Computed values

Calculations on LuNpO$_{4}$ [P4/mmm] with r²SCAN yield an on-site magnetic moment m_Np of 1.91 μ_B and an on-site magnetic moment m_O of -0.04 μ_B.
Calculations on La$_{9}$In$_{5}$S$_{21}$ [R3] with r²SCAN yield an average volume per atom of 25 A^3/atom.
With r2SCAN+rVV10, we obtain for the (011) surface of EuCl2 [Pnma] (ending in Cl over Cl and Eu) a local magnetic moment of the topmost Eu atoms of 6.89 μ_B.
Calculations on CsKGeSe$_{2}$S [C2/m] with r2SCAN+rVV10 yield an enthalpy of formation of -1.1 eV/atom.
Calculations on LaMg$_{3}$Bi$_{3}$ [P6$_{3}$/m] with r2SCAN+rVV10 shifted to the HSE06 gap yield a refractive index at 589 nm (E ⊥ c) of 4.52 and an index of refraction for c-polarized light (589 nm) of 4.32.
Calculations on KCdPuBr6 [P-31c] with r2SCAN+rVV10 yield a spacing between the uppermost valence band and the next one of like spin of 0.00 eV and a ΔE to VB top of opposite spin of 1.73 eV.
Calculations on RbBe$_{2}$(BO$_{3}$)F$_{2}$ [R$\bar{3}$c] with r²SCAN yield a static relative permittivity of 5.
With r²SCAN, we obtain for SrMgGaAl$_{2}$ [Imm2] an average interband contribution to Im(ε) in the 800–2500 nm range of 22.
With r²SCAN, we obtain for CoInSn$_{2}$ [Cmcm] (non-spin-polarized) an average volume per atom of 21 A^3/atom.
With r²SCAN, we obtain for SnP2N4 [Cmm2] (at 600 K) a phonon thermal conductivity of 6.3 W/m-K, a κ$_{lat}$ without phonon-isotope scattering of 6.3 W/m-K, a phonon thermal conductivity κ$_{ph}$ in grains of size 100 nm of 3.3 W/m-K, a phononic thermal diffusivity of 2.5 mm²/s, a C$_{V}$/V of 2.54 MJ/(m³ K) and a mode-heat-capacity-weighted average anharmonic linewidth as a percentage of frequency of 1.5.
Calculations on RhSnSbO$_{6}$ [P4$_{2}$nm] with r2SCAN + SOC (remark: The undoped crystal's own electrons and holes change the coefficient by 10 μV/K or more up to 10¹⁸ per cm³ at 900 K, and the second set's often at heavier doping and lower temperature too. Those values hang on the gap, and on giving electrons and holes the same relaxation time. r2SCAN usually makes a gap too narrow. HSE06 gives these bands a gap of 2.65 eV; The holes are so heavy that they may hop rather than move in bands, which the calculation assumes) yield a σ$_{aa}$/τ at zero doping and T = 900 K of 0.0078 ×10¹⁸ per Ω m s and an undoped electrical conductivity over relaxation time along the c axis at 900 K of 0.0042 ×10¹⁸ per Ω m s.
With r²SCAN, we obtain for Ca3Ni4Al2 [C2/m] a PDOS(E$_{F}$) of calcium 3d orbitals per eV per atom of Ca of 0.28, a PDOS(E$_{F}$) of nickel 3d orbitals per eV per atom of Ni of 0.49 and a PDOS(E$_{F}$) of aluminum 3p orbitals per eV per atom of Al of 0.68.
With r²SCAN, we obtain for Nb2CoIr9 [P4/mmm] a PDOS(E$_{F}$) of niobium 4d orbitals per eV per atom of Nb of 0.27, a PDOS(E$_{F}$) of cobalt 3d orbitals per eV per atom of Co of 0.74 and a PDOS(E$_{F}$) of iridium 5d orbitals per eV per atom of Ir of 0.55.
With r²SCAN, we obtain for BaCu5GaP2 [P4/mmm] a spectral position of the reflectivity minimum of 420 nm and a reflectance at the dip of 36 %.
Calculations on Cs$_{3}$MnCl$_{5}$ [I4/mcm] with r2SCAN+U (remark: the magnetic order is undecided) yield a maximum magnetic moment on an individual atom of 4.31 μ_B, a saturation magnetization of 0.18 T and an energy gain of the FM state over the most stable alternative spin configuration of 0.0 meV per magnetic atom.
With r²SCAN, we obtain for TaW$_{3}$Mo$_{4}$ [Pmmm] a shear modulus G of 133 GPa, an E of 346 GPa, a Poisson's ratio of 0.30, a mass per unit volume of 14.5 g cm⁻³, a B of 282 GPa and a Ranganathan–Ostoja-Starzewski anisotropy index of 0.17.
Calculations on NaCl-type CaTe with r2SCAN+rVV10 yield an incompressibility of 42 GPa. As measured, it has a bulk modulus of 42 GPa (powder).
Calculations on Sc$_{8}$Hf [I4/mmm] with r²SCAN yield a PDOS(E$_{F}$) of scandium 3d orbitals per eV per atom of Sc of 1.04 and a PDOS(E$_{F}$) of hafnium 5d orbitals per eV per atom of Hf of 1.25.
With HSE06 + SOC, we obtain for electrons in Al2SnO4 [Ama2] a thermopower S with 1e+18 carriers/cm³ at room temperature of -527 μV K⁻¹, a thermopower S with 1e+19 carriers/cm³ at room temperature of -336 μV K⁻¹, a thermopower S with 1e+20 carriers/cm³ at room temperature of -179 μV K⁻¹ and a thermopower S with 1e+21 carriers/cm³ at room temperature of -60 μV K⁻¹.
With HSE06, we obtain for a native oxygen interstitial (O$_{\mathrm{i}}$) in Ba$_{4}$AgAuO$_{6}$ [Cmcm] (remark: further charges may be stable) an acceptor ionization energy (−1/0) of 1.46 eV, a trap depth E$_{c}$ − E$_{t}$ (−1/0) of 1.60 eV, a trap level E$_{t}$ − E$_{v}$ (−2/−1) of 2.26 eV and a trap depth E$_{c}$ − E$_{t}$ (−2/−1) of 0.80 eV.
Calculations on a dilute As solute in Ti$_{3}$VN$_{4}$ [Pm$\bar{3}$m] with r²SCAN (remark: it replaces N; with a chemical potential of -2.14 eV for the replaced atom) yield an enthalpy of solution from the pure element of 3.75 eV.
Calculations on Mg$_{2}$ZnTeO$_{6}$ [R3] with r2SCAN shifted to the HSE06 gap yield a refractive index at 589 nm (E ⊥ c) of 1.88 and an index of refraction for c-polarized light (589 nm) of 1.87.
Calculations on CuCm$_{2}$(SO$_{4}$)$_{2}$(TeO$_{3}$)$_{2}$ [P$\bar{1}$] with r²SCAN yield a M$_{tot}$ of 0.00 μB per formula unit.
Calculations on TlCr$_{3}$O$_{8}$ [P$\bar{3}$] with r2SCAN+U yield a total spin magnetic moment with spin-orbit coupling of 3.00 μB per formula unit.